First-principles data

AlPtV₆ (Pm-3, #200)
functional: r2SCAN
bulk modulus: 178 GPa

GaZn₃Ir₂Ca₂ (Cm, #8)
functional: r2SCAN
bulk modulus: 56 GPa

SnPt₇Ge₂ (I4/mmm, #139)
functional: r2SCAN
bulk modulus: 209 GPa

Ga₅Co₂Sr (Immm, #71)
functional: r2SCAN
bulk modulus: 64 GPa

Cs₂Se₂O₅ (Cm, #8)
functional: r²SCAN+rVV10
bulk modulus: 25 GPa

Al₄B₂As₃Sb₃ (Cm, #8)
functional: PBEsol
bulk modulus: 73 GPa

CaB₄O₆F₂ (P-1, #2)
functional: r2SCAN
bulk modulus: 51 GPa

Sn₂Ca₅P₆ (Pbam, #55)
functional: r2SCAN
bulk modulus: 55 GPa

reedmergnerite (NaSi₃BO₈)
functional: r2SCAN
bulk modulus: 76 GPa
experiment: bulk modulus 69.8 GPa (triclinic feldspar, B ordered in T1o, single crystal, 300 K, high-pressure single-crystal X-ray diffraction)

Al₄GaP₅ (I-4, #82)
functional: PBEsol
bulk modulus: 87 GPa

SnAg₈Se₆ (Pmn2₁, #31)
functional: r2SCAN
bulk modulus: 41 GPa

YAP (yttrium monoaluminate)
functional: vdW-DF3-opt2
bulk modulus: 201 GPa
experiment: bulk modulus 192 GPa (isothermal equation of state from diffraction to 8.8 GPa)

CuRuNbMo (P2/m, #10)
functional: MACE-MPA-0 (machine-learned potential)
bulk modulus: 226 GPa

Y₄AsP₃ (Cmmm, #65)
functional: r2SCAN
bulk modulus: 88 GPa

Cu8In (I4/mmm)
functional: r2SCAN
bulk modulus: 145 GPa

Al₅Co₆Nb (Cmmm, #65)
functional: r2SCAN
bulk modulus: 179 GPa

PbFe₂Ba₃O₉ (P-3m1, #164)
functional: PET-OMat-S (machine-learned potential)
bulk modulus: 105 GPa

V₂KSbO₈ (Pnma, #62)
functional: r2SCAN
bulk modulus: 37 GPa

Ga2Al3PAs4 (Imm2)
functional: PBEsol
bulk modulus: 74 GPa

Ag₂CaSrF₆ (P2₁/c, #14)
functional: r2SCAN
bulk modulus: 61 GPa

GaHf₃O (Cmcm, #63)
functional: r2SCAN
bulk modulus: 165 GPa

Zn2GaMoO5 (P3m1)
functional: r2SCAN
bulk modulus: 176 GPa

YLa₂Sb₂ (P4/mbm, #127)
functional: r²SCAN+rVV10
bulk modulus: 61 GPa

beta-antimony tritelluride
functional: r²SCAN+rVV10
bulk modulus: 45 GPa
experiment: Sb2Te3 (R-3m): bulk modulus 40 GPa (equation of state with B' = 4.0)

Ti₃TeO₈ (P1, #1)
functional: r2SCAN
bulk modulus: 8 GPa

V₁₀Ge₃Si₃ (Fmm2, #42)
functional: r2SCAN
bulk modulus: 156 GPa

ZnRu₂O₆ (P4₂/mnm, #136)
functional: MACE-MPA-0 (machine-learned potential)
bulk modulus: 181 GPa

Rh₉HfSc₂ (P4/mmm, #123)
functional: r2SCAN
bulk modulus: 215 GPa

Cu₃Se₂S (Cmcm, #63)
functional: r2SCAN
bulk modulus: 77 GPa

In₂Ir₄LaGe₄ (I-42m, #121)
functional: r2SCAN
bulk modulus: 154 GPa

Al₃Pd (Cmcm, #63)
functional: PBEsol
bulk modulus: 103 GPa

GaNi₂Mg (P4/mmm, #123)
functional: SOGGA
bulk modulus: 139 GPa